r2SCAN run on K2CdSiO4 in Pca21 finished: formation energy = -2.22 eV per atom
r²SCAN+rVV10 run on RhBrCl2 in C2/m finished: energy above hull = 1 meV/atom, cohesive energy = 3.29 eV/atom, density = 4.56 g/cm³
r2SCAN run on CaAgZnGa2 in I-4m2 finished: nearest neighbours (Ga–Ga) = 2.48 Å, nearest neighbours (Ag–Ga) = 2.58 Å, nearest neighbours (Zn–Ga) = 2.58 Å, nearest neighbours (Ca–Ga) = 3.27 Å
r2SCAN run on BaTe in Cmcm finished: volume = 41.1 Å³ per atom; vs expt.: BaTe (Fm-3m): volume = 42.62 Å³/atom (diffraction)
r²SCAN+rVV10 and r²SCAN run on AuInSnSe3 in Cmcm finished: strongest infrared line = 161 cm-1, strongest infrared line's intensity = 390 km/mol, total infrared intensity = 1762 km/mol, highest polar longitudinal frequency = 231 cm-1
r²SCAN with HSE06 band edges run on O3-NaRhO2 in R-3m, Ho atom occupying a Na lattice site (remark: further charges may be stable) finished: emission width at 300 K (hole capture at charge +1) = 0.55 eV
r²SCAN+rVV10 run on Ag2CdGeTe3Se in Cm, 300 K finished: median free path (heat carriers) = 7.8 nm, median speed (heat carriers) = 1.4 km/s, median lifetime (heat carriers) = 5.9 ps
HSE06 run on KCoFe2Cl8 in P1 finished: calculated least direct gap = 1.33 eV
r2SCAN run on ThAgAsO in P4/nmm finished: shear modulus = 59 GPa, Young's modulus = 153 GPa
r2SCAN run on TaNi15Ge4 in P4/mmm finished: volume = 11.2 Å³ per atom
r2SCAN run on MnIrPd6 in Fm-3m finished: unscreened plasma energy of free electrons = 5.20 eV, least unscreened plasma energy over polarisations = 5.04 eV, lowest plasmon = 21.10 eV, plasmonic quality −ε1/ε2 at 633 nm = 0.88, sunlight absorbed by an opaque piece = 25 %, daylight through a 10 nm film = 26 %
r²SCAN+U shifted to the HSE06 gap run on Mg3FeO4 in Fmmm finished: refractive index at long wavelengths = 1.83, electronic permittivity = 3.35, refractive index at 589 nm = 1.86, birefringence at long wavelengths = 0.040, birefringence at 589 nm = 0.047, Abbe number = 39
PBEsol run on BaCd2N2 in P-3m1 (remark: without LO-TO splitting) finished: highest zone-center phonon = 358 cm⁻¹
HSE06 run on Gd5Y11O24(001) surface in P1, top layer Y3O4, then GdO2, from the bulk band edges finished: surface ionization energy = 5.66 eV
r²SCAN shifted to the HSE06 gap run on LiCa7Ge3H3 in Pnma finished: refractive index at 589 nm (along a) = 4.34, refractive index at 589 nm (along b) = 3.81, refractive index at 589 nm (along c) = 4.37
optPBE-vdW run on Ga2SbAs in Cm finished: volume = 27.2 Å³ per atom
MACE-MPA-0 (machine-learned potential) run on ScFe6Ge6 in P6/mmm (remark: not the ground state) finished: volume = 13.8 Å³ per atom; vs expt.: volume = 13.66 Å³/atom (diffraction)
r²SCAN+rVV10 with HSE06 band edges run on BaLaAgSe2S in Cmcm, K atom occupying a Ba lattice site, at the defect's most favorable μ limit (remark: further charges may be stable) finished: formation energy with Fermi level at valence band top (charge -1) = 1.07 eV
r²SCAN+rVV10 run on BaSrMgAsP in Cmc21 finished: elastic constant (C44) = 26.3 GPa, elastic constant (C55) = 34.3 GPa, elastic constant (C66) = 35.8 GPa
revTPSS run on InI in Cmcm finished: volume = 35.7 Å³ per atom; vs expt.: volume = 37.35 Å³/atom (diffraction)
r2SCAN run on ErSF in P4/nmm (remark: 4f levels left out) finished: gap slope with pressure = -25.6 meV/GPa, calculated gap slope with log volume = 3.12 eV, calculated least direct gap slope with log volume = 3.12 eV, hydrostatic bulk modulus = 122 GPa
r²SCAN+rVV10 run on SrScBi2 in R-3m finished: resistivity times mean free path along worst axis = 37.5 ×10⁻¹⁶ Ω m²
r2SCAN run on VNi in Pm-3m (remark: doubtful: the cell is unstable against strain in DFT) finished: elastic constant C11 = 142.3 GPa, elastic constant C12 = 207.6 GPa, elastic constant C44 = 120.4 GPa
r2SCAN run on D022 VAl3, +1.6% strain along the [100] axis, no transverse cell relaxation finished: density of states within about 0.2 eV of the Fermi level = 0.218 states/eV per atom, mean Fermi velocity = 2.018 10⁵ m/s, energy relative to the unstrained cell = 2.812 meV/atom, uniaxial stress, positive in tension = 3.830 GPa